Simulation summary

Crystal & Symmetry & System & Theory & Remark & Result & experiment \\
\hline
Li2CaGeSe4 & I-42m & - & GW (G₀W₀@HSE06) & - & computed band gap 2.76 eV & - \\
BRuTa & Pbam & - & r2SCAN meta-GGA & - & mean Bader charge (Ta) 1.49 e; mean Bader charge (Ru) -0.65 e; mean Bader charge (B) -0.85 e & - \\
GeSi10C & P3m1 & -1% biaxial strain in the (0001) plane & SOGGA & - & energy relative to the unstrained cell 2.530 meV/atom; mean in-plane stress, positive in tension -2.180 GPa & - \\
thallium gallium selenide & I4/mcm & - & r2SCAN+rVV10 & - & bulk modulus 35 GPa & - \\
Ga$_{2}$InN$_{3}$ & Cmc2$_{1}$ & - & r2SCAN meta-GGA & - & computed least direct gap 1.38 eV & - \\
CaMgSn & P-62m & - & r2SCAN meta-GGA & - & mean phonon frequency (Ca) 154 cm-1; mean phonon frequency (Mg) 197 cm-1; mean phonon frequency (Sn) 103 cm-1 & - \\
ordered Ga$_{0.875}$Al$_{0.125}$Sb & F$\bar{4}$3m & Ga$_\text{Al}$, in the growth limit that most favours this defect & r2SCAN+rVV10 with HSE06 band edges & - & formation energy with Fermi level at valence band top (charge 0) -0.05 eV & - \\
W4Re3CN2 & P-6m2 & - & r2SCAN, with independent particles & - & film's extinction coefficient k at 365 nm 2.53; film's refractive index n at 365 nm 4.00 & - \\
Al$_{3}$Au$_{4}$GaSr$_{2}$ & P$\bar{4}$m2 & - & r2SCAN meta-GGA & - & plasma frequency 4.96 eV; rms Fermi velocity 6.91 ×10⁵ m/s; resistivity times mean free path 14.2 ×10⁻¹⁶ Ω m²; lowest plasma frequency 3.05 eV; highest plasma frequency 5.67 eV; resistivity times mean free path along best axis 10.9 ×10⁻¹⁶ Ω m² & - \\
Ni$_{3}$Sn$_{2}$Zn$_{2}$ & R3m & - & r2SCAN meta-GGA & metallic, and in good metals electrons carry most of the heat & bulk over shear modulus 3.85; longitudinal sound speed 4.50 km/s; transverse sound speed 1.98 km/s; mean sound speed 2.23 km/s; Debye temperature 270 K; minimum lattice thermal conductivity 0.78 W/(m K) & - \\
Cs$_{3}$PaSe$_{6}$Y$_{2}$ & C2/m & - & r2SCAN+rVV10 & - & sizes of spin moments (with spin-orbit coupling, Pa) 1.04 μB & - \\
Pd$_{2}$V & Immm & - & r2SCAN meta-GGA & - & volume 14.4 Å³/atom & volume = 14.18 Å³/atom (diffraction) \\
Ga2S2Te & I41md & Nb substituting for Ga, 1 in 16 & WC & - & net spin moment of the cell 2 μB; largest spin moment on one atom 1.174 μB & - \\
CsKBeH4 & Cmcm & - & r2SCAN+SOC & - & valence spin splitting 0.00 meV; valence spin splitting coefficient α 0.00 eV Å; conduction spin splitting 0.00 meV; conduction spin splitting coefficient α 0.00 eV Å & - \\
Br$_{6}$GeSmTl & P312 & - & r2SCAN+rVV10 & - & electron mass (in the ab plane) 1.5 m_e; electron mass (along c) 0.94 m_e & - \\
CuIn$_{2}$NaSe$_{4}$ & Fmm2 & - & SevenNet-0+D3(BJ) (machine-learned potential) & - & volume 27.1 Å³/atom & - \\